| compound | symmetry | case | experiment | method | remark | result |
|---|---|---|---|---|---|---|
| Gd₂PbGe₂ | P4/mbm | - | - | r2SCAN | - | G-modulus 16 GPa; Young modulus 46 GPa |
| PdCl₂ | P4₂/nmc | - | PdCl2 (Pnnm): volume = 23.33 Å³/atom (diffraction) | r2SCAN+rVV10 | - | V/N 22.9 Å³ per atom |
| AlB2-type ScB₂ | - | under 20 GPa pressure | - | PET-OMAD-S (machine-learned potential) | without LO-TO splitting | highest optical phonon frequency at Γ 876 1/cm |
| Rb₂ScSe₂F | P3̄m1 | - | - | r2SCAN+rVV10 | - | density 4.29 g/cm^3; decomposition energy (negative if stable) 31 meV/atom; crystal binding energy relative to isolated atoms 4.24 eV per atom |
| vacancy-ordered double perovskite Cs₂TeBr₆ | Fm3̄m | - | optical gap = 1.9 eV (powder, absorption edge) | HSE06@PBE | - | calculated band gap 2.69 eV |
| LaCu2SbS4 | P21 | - | - | PBE | - | density 4.78 g/cm^3; decomposition energy (negative if stable) 31 meV/atom; crystal binding energy relative to isolated atoms 4.11 eV per atom |
| LaNiSn | Pnma | - | - | r2SCAN | - | density 7.81 g/cm^3; decomposition energy (negative if stable) 3 meV/atom; crystal binding energy relative to isolated atoms 4.60 eV per atom |
| ThB₆ | Pm3̄m | - | density = 6.99 g/cm³ (298 K), cohesive energy = 6.26 eV per atom (cubic, atomization energy from thermochemical data at 298 K) | PBE | - | density 7.11 g/cm^3; decomposition energy (negative if stable) -26 meV/atom; crystal binding energy relative to isolated atoms 6.74 eV per atom; DOS at EF 0.21 per eV per atom |
| Ba₂ReTcO₆ | Fm3̄m | - | - | r2SCAN | - | site magnetic moment (max.) 1.42 μ_B; μ_0M_s 0.00 T |
| YMn6AlGe5 | P-6m2 | - | - | r2SCAN | - | enthalpy of formation -0.30 eV per atom |
| SeOCl₂ | Pmn2₁ | - | - | r2SCAN | - | V/N 26.6 Å³ per atom |
| BaIrGe2As | I4mm | - | - | r2SCAN | - | V/N 21.4 Å³ per atom |
| orthorhombic FeSe₂ | - | +1.2% biaxial strain parallel to (100) | - | PET-MAD-S 1.6 (machine-learned potential) | - | E(ε) − E(0) 3.827 meV/atom; average in-plane stress (σxx + σyy)/2 (tensile > 0) 2.940 GPa |
| W₂CSi | P6̄m2 | - | - | r2SCAN | - | ρ(300 K) 19.9 μΩ·cm |
| Bi2O3 | C2/c | - | Bi2O3 (phase not stated): band gap = 2.8 eV (300 K, direct) | r2SCAN | - | calculated band gap 2.46 eV |
| Th(SO₄)F₂ | C2/c | - | - | r2SCAN | - | enthalpy of formation -2.93 eV per atom |